Simulation summary

crystal & space group & case & method & remark & result & experimental value \\
\hline
MgCoRh$_2$ & P4/mmm & - & r2SCAN meta-GGA & - & plasma frequency 4.81 eV; rms electron group velocity at E$_F$ 4.66 ×10⁵ m/s; electrical resistivity times electron MFP 13.3 ×10⁻¹⁶ Ω m²; minimum plasma energy ħω_p 4.11 eV; maximum plasma frequency 5.13 eV; ρλ product along the best axis 11.4 ×10⁻¹⁶ Ω m² & - \\
CuGaI$_4$ & I$\bar{4}$ & - & r²SCAN+rVV10 & - & Cu 3d PDOS per atom integrated over occupied states 9.8; DOS-weighted average of E − E$_{VBM}$ over occupied Cu 3d states -1.01 eV; Ga 4s PDOS per atom integrated over occupied states 1.1; DOS-weighted average of E − E$_{VBM}$ over occupied Ga 4s states -7.56 eV; Ga 4p PDOS per atom integrated over occupied states 1.8; I 5p PDOS per atom integrated over occupied states 5.2 & - \\
inverse Heusler Mn$_2$CoGa & - & Al$_\text{Co}$ center, substituted fraction x = 1/8 & PET-OMat-S (machine-learned potential) & - & substitutional energy 0.4 eV & - \\
Nb2Mn3Al & P63/mmc & - & r2SCAN meta-GGA & - & normalized volume derivative of the magnetic moment, (V/M)(dM/dV) 2.11; bulk modulus (K) 114 GPa & - \\
barium cerium iron oxide Ba3CeFe2O8 & #164 & - & r²SCAN+U & - & EFG V$_{zz}$ (Fe) -9.06 ×10²¹ V/m²; Fe quadrupolar asymmetry parameter η$_Q$ 0.00 & - \\
ZnSc$_2$S$_4$ & Fd$\bar{3}$m & S$_\text{Zn}$ center & r²SCAN with HSE06 band edges & further charges may be stable & (+/2+) charge transition level above the VBM 0.19 eV; (+/2+) charge transition level below the CBM 1.38 eV; (0/+) charge transition level above the VBM 0.42 eV; (0/+) charge transition level below the CBM 1.15 eV & - \\
film of rhombohedral NaHoS$_2$(10$\bar{1}$4) on tetragonal SnO$_2$(100) & - & - & r²SCAN+rVV10 & - & work of separation 0.645 J m⁻²; closest atomic contact across the interface 2.34 Å; interface dipole Δ -1.01 eV & - \\
Ni$_2$O & Pn$\bar{3}$m & u: 13.0, double counting: following, bands: r2scan, kelvin: 600 & r²SCAN+DMFT at 600 K with U = 13 eV & - & magnetic-ion PDOS normalized to the total DOS at the poorer DMFT gap edge (0 when the gap is absent or determined by a wide band) 0.00 % & - \\
PbBiO$_2$I & Cmcm & - & HSE06 hybrid DFT & - & calculated bandgap 2.8 eV & PbBiO2I (alloy, I4/mmm): band gap 2.39 eV (optical absorption edge) \\
Mg$_4$ZnIn$_4$ & I4/mmm & - & r2SCAN meta-GGA & - & average net Bader charge per Mg atom 1.38 e; average net Bader charge per Zn atom -1.05 e; average net Bader charge per In atom -1.12 e & - \\
Y2MgZn2 & Cmmm & - & r2SCAN meta-GGA & - & imaginary part of the dielectric constant due to interband transitions at 3 eV 7.2; imaginary part of the dielectric constant due to interband transitions at 5 eV 6.4 & - \\
CsAg$_2$Br$_2$F & P2$_1$/m & - & r²SCAN+rVV10 & - & Cs 5p PDOS per atom integrated over occupied states 6.0; DOS-weighted average of E − E$_{VBM}$ over occupied Cs 5p states -7.54 eV; Ag 4d PDOS per atom integrated over occupied states 9.9; DOS-weighted average of E − E$_{VBM}$ over occupied Ag 4d states -2.23 eV; Br 4p PDOS per atom integrated over occupied states 5.6; DOS-weighted average of E − E$_{VBM}$ over occupied Br 4p states -2.38 eV & - \\
Y$_3$IrO$_7$ & P2$_1$/m & - & r2SCAN meta-GGA & - & net magnetic moment μ 0.0 Bohr magnetons per atom & - \\
Ba$_2$CPNI$_2$ & Cm & - & r2SCAN meta-GGA & - & avg. distance from I to its 4 NNs 3.565 Å & - \\
Rb$_2$Te$_5$ & C2/m & - & r²SCAN+rVV10 & - & calculated bandgap 0.5 eV & - \\
Pt$_7$Zn$_2$ & P$\bar{3}$1m & - & PET-OMAD-S (machine-learned potential) & - & bulk modulus K 229 GPa & - \\
LaNiPdSb2 & P4/nmm & - & r2SCAN meta-GGA & - & imaginary part of the dielectric constant due to interband transitions at 3 eV 12; imaginary part of the dielectric constant due to interband transitions at 5 eV 8.0 & - \\
MoTe$_2$/antimonene van der Waals heterostructure & - & - & HSE06 with r²SCAN's spin-orbit shift & - & calculated band gap E$_g$ of antimonene 1.466 eV; calculated band gap E$_g$ of MoTe$_2$ 1.367 eV & - \\
ordered Zn0.5Cd0.5Ti2O5 & Amm2, no. 38 & - & r2SCAN meta-GGA & - & mean electronic dielectric constant ε$_∞$ 3.856; isotropically averaged refractive index n(λ → ∞) 1.964 & - \\
SrAlSi$_5$O$_2$N$_7$ & P1 & p-type carriers & HSE06 + spin-orbit coupling & - & peak τ-scaled power factor σS²/τ at 300 K 6.7 ×10¹⁰ W/(m K² s); peak τ-scaled power factor σS²/τ at 600 K 14 ×10¹⁰ W/(m K² s); peak τ-scaled power factor σS²/τ at 900 K 16 ×10¹⁰ W/(m K² s) & - \\
Mn$_3$PtNi$_4$ & Cmmm & - & r²SCAN+rVV10 & - & formation energy per atom -0.3 eV atom⁻¹ & - \\
MgB$_7$ & Imma & electron self-trapping & r2SCAN meta-GGA & no self-trapped carrier was found & E$_{ST}$ 0.00 eV & - \\
Ti$_6$Rh$_5$Ga & Immm & - & r2SCAN meta-GGA & - & Ti 3d projected DOS at the Fermi level (states/eV per Ti atom) 1.18; Rh 4d projected DOS at the Fermi level (states/eV per Rh atom) 0.39; Ga 4s projected DOS at the Fermi level (states/eV per Ga atom) 0.019; Ga 4p projected DOS at the Fermi level (states/eV per Ga atom) 0.20 & - \\
Y$_2$InN & Cmcm & - & r2SCAN meta-GGA & - & density ρ 6.21 g/cc; energy above the lowest-energy combination of other phases 76 meV atom⁻¹; energy of cohesion 5.08 eV atom⁻¹; DOS at the Fermi level 0.31 per eV per atom & - \\